formula	symmetry	case	theory	result	measured
anti-CdCl2-type dicesium oxide	-	+3% biaxial strain parallel to (0001)	PET-OMat-S (machine-learned potential)	wavenumber of the lowest-lying optical phonon at the Brillouin zone centre (negative if imaginary) 50.80 cm⁻¹	-
spinel trisilicon tetranitride	-	+3% strain applied along the [111] axis	GGA-PBEsol	wavenumber of the lowest-lying optical phonon at the Brillouin zone centre (negative if imaginary) 296.1 cm⁻¹; directionally averaged lattice thermal conductivity κ_L at 300 K 89.62 W/(m K); κ_ph(300 K) perpendicular to the c axis 90.94 W/(m K); c-axis phonon thermal conductivity κ_ph at T = 300 K 87.00 W/(m K); orientation-averaged phonon thermal conductivity at 300 K for isotopically pure material 91.77 W/(m K)	unstrained Si3N4 (P63/m): thermal conductivity 69 W/(m K) (in the basal plane, 300 K); unstrained Si3N4 (phase not stated): thermal conductivity 19 W/(m K) (293 K, crystalline); unstrained Si3N4 (β, P63/m): thermal conductivity 180 W/(m K) (along c, from thermal diffusivity)
Cd3Hg2S4Se	R3m	-	HSE	wavenumber of the lowest-lying optical phonon at the Brillouin zone centre (negative if imaginary) 23.61 cm⁻¹	-
Ni2TaSi3	P-4m2, tetragonal	-	HSE	wavenumber of the lowest-lying optical phonon at the Brillouin zone centre (negative if imaginary) 130.1 cm⁻¹	-